First-principles data

CrSc3N4 [P2/c] by GGA-PBEsol (remark: not the ground state) => volume 10.4 Å³/atom
C19Cr2Fe3O19Sb2 [P-1], -1% strain applied along the [010] axis by r²SCAN+rVV10 => volume 15.1 Å³/atom; vs lab value: unstrained C19Cr2Fe3O19Sb2 (P-1): volume = 16.67 Å³/atom (293 K, diffraction)
SrPdCu2Ga [Imm2] by r²SCAN => volume 18.7 Å³/atom
Hg3BiI3 [Pm], -1.5% uniaxial strain along [010] by PET-MAD-S 1.6 (machine-learned potential) => volume 39.5 Å³/atom
Al2AgV [P4/mmm] by r²SCAN => volume 15.2 Å³/atom
SrRbCO3F [P-6m2], +2% (10-10) biaxial strain by r²SCAN+D3(BJ)-ATM => volume 16.9 Å³/atom; vs lab value: unstrained SrRbCO3F (P-6m2): volume = 16.65 Å³/atom (293 K, diffraction)
Y2Mn2Ga2B [C2/m] by r²SCAN => volume 16.7 Å³/atom
Pt3Se2 [R32] by r²SCAN => volume 18.8 Å³/atom
Al3GdC3 [P63/mmc] by r²SCAN => volume 12.7 Å³/atom
Np3CoRb2O12 [P1] by r²SCAN+U => volume 17.4 Å³/atom
ScMnRuSi2 [I-4m2] by HSE => volume 15.4 Å³/atom
ordered CoPSe0.5S0.5 [P21] by HSE => volume 13.7 Å³/atom
Cu14MnSi [Amm2] by r²SCAN => volume 11.7 Å³/atom
In3P2As [P3m1] by GFN1-xTB (tight binding) => volume 27.0 Å³/atom
Chevrel-phase Mo3Se4 by r²SCAN => volume 22.2 Å³/atom; vs lab value: volume = 21.06 Å³/atom (diffraction)
TlTa3 [P4/mmm], at a pressure of 3 GPa by HISS => volume 18.4 Å³/atom
Cu6LiO8 [Pc] by r²SCAN => volume 10.6 Å³/atom
AgPdY [Cmcm] by r²SCAN => volume 20.4 Å³/atom
Cs4Au2BiSb [Amm2] by r²SCAN+rVV10+SOC => volume 41.4 Å³/atom
ZnGeSb2 [R3m] by r²SCAN+rVV10 => volume 28.2 Å³/atom
Ca3Cu6Ga5 [Immm] by r²SCAN => volume 16.9 Å³/atom
Ne [Im-3m], +3% (001) biaxial strain by rVV10 (remark: doubtful: two programs disagree under rVV10) => volume 17.0 Å³/atom
Ni3Hf7 [P63mc] by r²SCAN => volume 18.9 Å³/atom
PdLa [P21/m] by HSE => volume 25.8 Å³/atom
Zr2Te [Cmcm] by PET-OMat-S (machine-learned potential) => volume 22.4 Å³/atom
Ca2CuP2 [C2/m] by r²SCAN => volume 20.2 Å³/atom
Rb2MnF4 [I4/mmm] by r²SCAN+U+rVV10 => volume 17.4 Å³/atom
AlNb4Ta [C2/m] by r²SCAN => volume 17.8 Å³/atom
simple cubic BiBaO3, at a pressure of 2 GPa by r²SCAN => volume 16.5 Å³/atom; vs lab value: BiBaO3 (C2/m) at ambient pressure: volume = 16.35 Å³/atom (diffraction)
PdTlPS4 [I4/mcm] by r²SCAN+rVV10 => volume 26.7 Å³/atom
TiCu2Al [P4/mmm] by MACE-MPA-0 (machine-learned potential) (remark: doubtful: it relaxed to a cell whose proportions differ from the given one's by over 8%) => volume 13.7 Å³/atom; vs lab value: TiCu2Al (Fm-3m): volume = 13.66 Å³/atom (diffraction)
PbCuAsO4 [P-1] by r²SCAN => volume 15.3 Å³/atom